Measured properties

Q: What unit cell volume has been measured for Ni(H2O)6SiF6 (R-3, hexagonal axes, Z = 3, single crystal, single-crystal X-ray diffraction)?
A: 710.6 Å³, or 9.11 Å³ per atom.

Task: give the experimental result for ZnO (P63mc, Z = 2).
Answer: unit cell volume 47.18 Å³, or 11.80 Å³ per atom

Task: give the experimental result for Np3S5 (Pnma, Z = 4, 100 K, diffraction).
Answer: unit cell volume 700.4 Å³, or 21.89 Å³ per atom

Q: What unit cell volume has been measured for NbN (ε, hexagonal, P63/mmc, 8 atoms per cell)?
A: 85.47 Å³, or 10.68 Å³ per atom.

Task: give the experimental result for C6H15O7N3 (C2/c, 124 atoms per cell, 293 K, diffraction).
Answer: unit cell volume 1057 Å³, or 8.52 Å³ per atom

Task: give the experimental result for Mn2PH2CO7 (P21/c, 52 atoms per cell, 296 K, diffraction).
Answer: unit cell volume 601.7 Å³, or 11.57 Å³ per atom

Q: What unit cell volume has been measured for BaCuSi2O6 (I41/acd, 160 atoms per cell, 293 K, diffraction)?
A: 2251 Å³, or 14.07 Å³ per atom.

Q: What unit cell volume has been measured for BeBr2 (Ibam, 12 atoms per cell, diffraction)?
A: 321.2 Å³, or 26.77 Å³ per atom.